First-principles data

compound	space group	system	method	remark	result	lab value
Ir5Co3	C2/c, monoclinic	-	DFT (r2SCAN)	-	Co 3d orbital occupancy per atom 7.6; occupied Co 3d band centre relative to EF -2.80 eV; Ir 5d orbital occupancy per atom 7.9; occupied Ir 5d band centre relative to EF -3.85 eV	-
ordered Sc2As0.5Sb0.5Bi	P2/m, monoclinic	tin on the bismuth site (SnBi) (site 1 of 2), site fraction 1/8	DFT (r2SCAN)	-	substitution energy E_sub 0.80 eV	-
cubic neodymium aluminate	-	-	DFT (r2SCAN)	-	dNN(Al–O) 1.87 Å; dNN(Nd–O) 2.65 Å	-
CAS2	P-3c1, trigonal	-	DFT (r2SCAN)	-	first-order pressure coefficient of the electronic gap 41.1 meV/GPa; calculated dE_g/d ln V -4.30 eV; calculated slope of the minimum direct gap vs. ln(V/V0) -4.30 eV; bulk modulus (K) 105 GPa	CaAl2Si2O8 (anorthite P-1): bulk modulus 83.1 GPa (single crystal, isothermal, K' fixed at 4, Al-Si order parameter 0.85, single-crystal X-ray diffraction)
GePO4F	Pnma, orthorhombic	temperature: 300 K	DFT (r2SCAN)	-	κL along a 9.1 W/(m·K); κph ∥ b 12 W/(m·K); κL,c 5.6 W/(m·K)	-
orthorhombic perovskite strontium plumbate	-	-	hybrid DFT (HSE06)	-	formation energy -1.73 eV atom⁻¹	formation enthalpy -949.4 kJ/mol, or -1.968 eV/atom (powder, 298.15 K, isoperibol solution calorimetry in 6M HCl)
Cu3NiHf2	P4mm, tetragonal	-	DFT (r2SCAN)	-	N(EF) with SOC 0.32 per eV per atom; cohesion energy calculated with SO coupling 4.96 eV atom⁻¹	-
Pt3IrCo2	Cmmm, orthorhombic	-	DFT (r2SCAN)	-	magnetic moment per atom 1.00 Bohr magnetons per atom	-
tungsten(VI) oxide	Pnma, orthorhombic	-	DFT (r2SCAN)	-	formation energy -2.27 eV atom⁻¹	WO3 (P21/c): formation enthalpy -842.9 kJ/mol, or -2.184 eV/atom
diamond-cubic silicon	Fd-3m, cubic	diffusion of silicon-site tin via silicon vacancies, net charge 0	hybrid DFT (HSE06)	In r2SCAN, at the lowest form, the triplet lies only +0.04 eV from the closed shell before it relaxes, and it has a path only in the smaller cell	ΔEm for 3D migration 1.64 eV	-
Cu4Ni2Sr3P6	Immm, orthorhombic	-	DFT (r2SCAN)	-	intensity reflection coefficient at 450 nm 30 %; intensity reflection coefficient at 550 nm 37 %; intensity reflection coefficient at 633 nm 47 %; intensity reflection coefficient at 650 nm 48 %	-
NbMg2B6	P6/mmm, hexagonal	-	DFT (r2SCAN)	-	bulk elastic modulus 200 GPa	-
cubic perovskite NbSrO3	Pm-3m, cubic	neutral niobium vacancy (VNb), under niobium-rich conditions	DFT (r2SCAN)	-	E_f 1.31 eV	-
Cu4CaSbAs	Cmmm, orthorhombic	-	DFT (r2SCAN)	-	density of states within about 0.4 eV of the Fermi energy 0.217 states/eV per atom	-
ZnCu3Ca2Ge4	P-4m2, tetragonal	-	DFT (r2SCAN)	-	principal component of the electric field gradient at the calcium site 1.40 ×10²¹ V/m²; calcium electric field gradient (EFG) asymmetry parameter 0.22; abs(CQ) for Ca 1.38 MHz; highest Ca NQR frequency 0.295 MHz; principal component of the electric field gradient at the zinc site -1.34 ×10²¹ V/m²; zinc electric field gradient (EFG) asymmetry parameter 0.00	-
PbNa6I8	Fm-3m, cubic	-	r2SCAN+rVV10	-	conduction-band effective mass 0.53 m_0	-
AlGd	Pbcm, orthorhombic	-	DFT (r2SCAN)	-	shear modulus of elasticity 42.1 GPa; Young's modulus 103 GPa; lateral contraction ratio ν 0.23; density 6.33 g/cc; bulk modulus (K) 62.2 GPa; elastic anisotropy index Aᵁ 0.07	density 6.374 g/cm³ (rhombic, X-ray density)
hexagonal Na3Sb (0001) grown on rhombohedral Al2O3 (01-12), lattice match 2	-	-	r2SCAN+rVV10	-	separation work 0.770 J m⁻²; shortest distance across the interface 2.18 Å; interfacial dipole shift -1.16 eV	-
Sn3Rh9Y3Ge2	P-62m, hexagonal	-	DFT (r2SCAN)	-	principal component of the electric field gradient at the yttrium site 2.12 ×10²¹ V/m²; yttrium electric field gradient (EFG) asymmetry parameter 0.06; principal component of the electric field gradient at the tin site 2.82 ×10²¹ V/m²; tin electric field gradient (EFG) asymmetry parameter 0.35; principal component of the electric field gradient at the germanium site -4.41 ×10²¹ V/m²; germanium electric field gradient (EFG) asymmetry parameter 0.00	-
ordered Sn0.5Ge2Si0.5N4	Pm, monoclinic	shear strain of +5.4% between the [100] and [010] directions	DFT (r2SCAN)	-	strain-induced change in total energy 6.180 meV atom⁻¹; τ_shear 2.841 GPa	-
VAlGaInAs4	Pm, monoclinic	+0.8% axial strain in the [100] direction	DFT (r2SCAN)	-	atomic volume 24.4 Å^3/atom	-
CoSmSb2	P4/nmm, tetragonal	-	DFT (r2SCAN)	-	samarium 5d density of states at the Fermi energy per eV per samarium atom 0.32; cobalt 3d density of states at the Fermi energy per eV per cobalt atom 0.57; antimony 5s density of states at the Fermi energy per eV per antimony atom 0.030; antimony 5p density of states at the Fermi energy per eV per antimony atom 0.25	-
LaB6	Pm-3m	-	optB86b-vdW	-	unit cell dimension a 4.149 Å	a = 4.16 Å (CaB6 type (D21))
TiBaSi3O9	P-6c2, hexagonal	-	DFT (r2SCAN)	-	abs(CQ) for Ti 2.59 MHz; highest Ti NQR frequency 0.556 MHz; principal component of the electric field gradient at the silicon site 2.84 ×10²¹ V/m²; silicon electric field gradient (EFG) asymmetry parameter 0.56	-
Zr(0001) on Ti2N(110) (anti-rutile structure)	-	-	r2SCAN+rVV10	-	ideal work of separation (W_sep) 3.62 J m⁻²; metal–substrate work of adhesion Wa (not exceeding 2σ_metal) 3.62 J m⁻²; θc 31 degrees; interface spacing 1.77 Å	-
SnGa3Cu4La2	P-4m2, tetragonal	-	DFT (r2SCAN)	-	calculated bandgap 0.00 eV	-
PdRhYLa	Amm2, orthorhombic	-	DFT (r2SCAN)	-	lanthanum 5d density of states at the Fermi energy per eV per lanthanum atom 0.71; lanthanum 4f density of states at the Fermi energy per eV per lanthanum atom 0.069; yttrium 4d density of states at the Fermi energy per eV per yttrium atom 0.74; rhodium 4d density of states at the Fermi energy per eV per rhodium atom 0.24; palladium 4d density of states at the Fermi energy per eV per palladium atom 0.085	-
LaAu2Ge2	I4/mmm	-	DFT-PBEsol	-	minimum optical phonon frequency ω_min at the Γ point (imaginary modes negative) 19.77 1/cm	-
Ru2MgSc3	P4/mmm, tetragonal	(001) slab, top layer Mg, then Sc	DFT (r2SCAN)	-	work function φ 3.28 eV	-
CaSiO3	P21/m	-	DFT (r2SCAN)	-	splitting of the top two valence bands 0.16 eV	-
ordered Pt3In0.5Al0.5	P4/mmm, tetragonal	-	SevenNet-0 (machine-learned potential)	-	minimum optical phonon frequency ω_min at the Γ point (imaginary modes negative) 51.86 1/cm	-
strontium hexafluoroplumbate	P312, trigonal	-	rev-vdW-DF2	-	formation energy -2.71 eV atom⁻¹	-